At the r²SCAN + spin-orbit coupling level, indium monosulfide (space group P-6m2) shows a undoped carriers of each sign (900 K) of 1.3e+16 per cm³.

At the r2SCAN level, the Sc3AuGa5(10-10) surface (space group P-62m) (terminated by half a plane of ScAuGa, with Ga beneath) shows a work function of 4.1 eV.

At the r²SCAN+rVV10 level, Ag2Al2Te3S (space group C2) shows a gap slope with pressure of 55.2 meV/GPa, a calculated gap slope with log volume of -2.80 eV, a calculated least direct gap slope with log volume of -2.80 eV and a hydrostatic bulk modulus of 50.8 GPa.

At the r2SCAN level, Zn2ZrO4 (space group Pc) shows a formation energy of -2.5 eV per atom.

At the r2SCAN level, Fe2BeP (space group Fm-3m) shows a nearest neighbours (Fe–Be) of 2.27 Å and a nearest neighbours (Fe–P) of 2.27 Å.

According to r²SCAN+rVV10, CsBa2As5 (space group Cmc21) has a density of 5.17 g/cm³, an energy above competing phases of -1 meV/atom and a cohesive energy of 3.48 eV/atom.

According to r²SCAN+rVV10, CsTlHgCl6 (space group P312) has an electron mass (in the ab plane) of 1.3 m_e and an electron mass (along c) of 1.2 m_e.

According to HSE06, NaCu3ZrTeSeS2 (space group Cm) has a volume of 23 Å³ per atom.

According to HSE06+BSE, anatase TiO2 (space group I41/amd) has a binding energy of the lowest direct exciton of 0.358 eV, an energy of the lowest bright exciton of 3.599 eV and a refractive index at 589 nm with excitons of 2.584. Experiment gives it a refractive index of 2.52 (anatase, mean index). Experiment gives TiO2 (I41/amd) an exciton binding of 0.18 eV (for the direct exciton, relative to the direct gap, at 20 K, by photoemission and ellipsometry, on an n-doped single crystal).

According to r2SCAN, NiPt8Au2 (space group C2/m) has a states at the Fermi level of 0.94 per eV per atom.

At the r2SCAN level, the Mo6Co7 mu phase(10-11) surface (Mo-terminated, with Co beneath) shows a work function of 4.4 eV.

According to HSE06 + spin-orbit coupling, hole carriers in YIn3S6 (space group P2_1/m) has a Seebeck coefficient at 300 K (doping 1e+18 per cm³) of 604 μV/K, a Seebeck coefficient at 300 K (doping 1e+19 per cm³) of 406 μV/K, a Seebeck coefficient at 300 K (doping 1e+20 per cm³) of 214 μV/K and a Seebeck coefficient at 300 K (doping 1e+21 per cm³) of 47 μV/K.

At the r2SCAN level, TaAuZn2 (space group P4mm) shows a states at the Fermi level per eV per atom of its element (Ta 5d) of 0.58, a states at the Fermi level per eV per atom of its element (Au 5d) of 0.091 and a states at the Fermi level per eV per atom of its element (Zn 3d) of 0.007.

At the r2SCAN level, a dilute solid solution of aluminum in Mn3SnN antiperovskite (remark: it replaces Sn; with a chemical potential of -0.14 eV for the replaced atom) shows a heat of solution from its element of -0.34 eV.

According to r²SCAN+DMFT at 600 K with a fixed double counting, Fe5Al6 (space group I4/mmm) (double counting: fixed, kelvin: 600) has a magnetic ions' share of the states at the poorer edge of the gap by DMFT, taken as 0 if there is no gap or a wide band sets it of 0.00 %.

According to HSE06, Pb2ZrS4 (space group Pbam) has a calculated least direct gap of 1.79 eV and a calculated band gap with spin-orbit coupling of 1.43 eV.

At the r2SCAN level, Sr2Zn3InGe4 (space group P-4m2) shows a volume of 22 Å³ per atom.

At the r²SCAN+rVV10 level, CsRbCeBr6 (space group P-31c) shows an electrons per atom (filled shells, Cs 5p) of 6.0, a band centre from the valence band top (filled shells, Cs 5p) of -6.43 eV, an electrons per atom (filled shells, Rb 4p) of 6.0, a band centre from the valence band top (filled shells, Rb 4p) of -8.98 eV, an electrons per atom (filled shells, Ce 5d) of 2.0 and an electrons per atom (filled shells, Ce 4f) of 1.0.

According to r2SCAN, Y3PtGa5 (space group P-62m) has a field gradient Vzz (Y) of -4.39 ×10²¹ V/m² and a field gradient's asymmetry (Y) of 0.45.

According to r²SCAN with HSE06's shift, SiO2-ZnO-Al2O3 glass (molar ratio 65.2:24.3:10.5) (remark: a learned potential made the glass) has a calculated Tauc gap of 4.856 eV and a refractive index at 633 nm of 1.564.

At the r²SCAN+rVV10 level, the potassium arsenide(10-10) surface (space group P6_3/mmc) (terminated by half a plane of K, with K2As beneath) shows an outer atoms move out from slab middle (K) of 0.00 Å.

According to HSE06, C_As–C_As in aluminum arsenide has a net spin moment (charge -2) of 0 μB.

At the r2SCAN level, Ca2AgGa4Al3 (space group P-4m2) shows a field gradient Vzz (Ca) of 0.96 ×10²¹ V/m², a field gradient's asymmetry (Ca) of 0.47, a quadrupole coupling size (Ca) of 0.951 MHz, a highest NQR line (Ca) of 0.199 MHz, a field gradient Vzz (Ag) of -3.05 ×10²¹ V/m² and a field gradient's asymmetry (Ag) of 0.00.

According to r2SCAN, hexagonal ditantalum nitride (space group P-31m) has a shear modulus of 163 GPa, a Young's modulus of 414 GPa, a Poisson ratio of 0.27, a density of 15.7 g/cm³, a hydrostatic bulk modulus of 302 GPa and a universal anisotropy index of 0.17. Experimentally, Ta2N (P63/mmc) has a Young's modulus of 400 GPa (film, vacuum annealed at 600 C, on sapphire, nanoindentation). Experimentally, Ta2N (hexagonal) has a density of 15.81 g/cm³. Experimentally, Ta2N (phase not stated) has a bulk modulus of 360 GPa.